Ti2Se (P63/mmc), on the lattice of Hf2Se; PBEsol+DMFT; linear specific heat coefficient γ 7.398 mJ/(mol K²)
Y3Mg3IrCuGa (P-6); r2SCAN; energy above the convex hull 10 meV/atom; energy of cohesion 3.99 eV per atom; N(EF) 0.75 per eV per atom; bare electronic specific heat coefficient γ 15.93 mJ/(mol K²); theoretical density 5.68 g/cc; spin-orbit-corrected formation energy per atom -0.501 eV per atom
ThCr2Si2-type BaPd2As2 (I4/mmm), at p = 3 GPa; PBEsol+DMFT; linear specific heat coefficient γ 4.785 mJ/(mol K²) [experimental value: BaPd2As2 (I4/mmm): Sommerfeld coefficient = 6.1 mJ/(mol K²) (by heat capacity, on single crystals)]
CaAgGa3 (Cmcm); r2SCAN; energy above the convex hull 26 meV/atom; energy of cohesion 3.07 eV per atom; N(EF) 0.32 per eV per atom; bare electronic specific heat coefficient γ 3.75 mJ/(mol K²); theoretical density 5.92 g/cc
melt-quenched amorphous Ge15Se45Te40; r2SCAN+rVV10 (remark: a learned potential made the glass); lattice vibrational entropy at 300 K 5.47 k_B per atom; energy of zero-point motion 22.8 meV/atom
scheelite-type LiScF4; r2SCAN; vibrational entropy at 50 K 4.8 J/(mol K); vibrational entropy at 100 K 23.4 J/(mol K); vibrational entropy at 200 K 72.6 J/(mol K); vibrational entropy at 298 K 116.4 J/(mol K); vibrational entropy at 600 K 209.4 J/(mol K); vibrational entropy at 1000 K 282.6 J/(mol K)
SrPdGaSi2 (I-4m2); r2SCAN; energy above the convex hull 7 meV/atom; energy of cohesion 4.19 eV per atom; N(EF) 0.23 per eV per atom; bare electronic specific heat coefficient γ 2.75 mJ/(mol K²); theoretical density 5.68 g/cc
Sr3MgSi2O8 (C2/c); r2SCAN; vibrational entropy at 50 K 21 J/(mol K); vibrational entropy at 100 K 77 J/(mol K); vibrational entropy at 200 K 190 J/(mol K); vibrational entropy at 298 K 283 J/(mol K); vibrational entropy at 600 K 484 J/(mol K); vibrational entropy at 1000 K 651 J/(mol K) [experimental value: Sr3MgSi2O8 (P21/c): standard entropy = 75.84 cal/(mol K) (298 K)]
RbZn4P3 (P4/mmm); r2SCAN, harmonic, at constant volume; Cv (r2SCAN, harmonic, T = 298 K) 186.4 J/(mol K)
a-Fe0.5Co0.4B0.1; r2SCAN (remark: a learned potential made the glass; some cells are partly ordered); lattice vibrational entropy at 300 K 3.30 k_B per atom; energy of zero-point motion 42.4 meV/atom
Fe7Al12 (P-1); r2SCAN; energy above the convex hull 23 meV/atom; energy of cohesion 4.22 eV per atom; N(EF) 0.38 per eV per atom; bare electronic specific heat coefficient γ 16.9 mJ/(mol K²); theoretical density 4.61 g/cc
Ca3Mn2Cu2P4 (P-3m1); r2SCAN; energy above the convex hull 0.0 meV/atom; energy of cohesion 4.09 eV per atom; N(EF) 0.03 per eV per atom; bare electronic specific heat coefficient γ 0.8 mJ/(mol K²); theoretical density 3.87 g/cc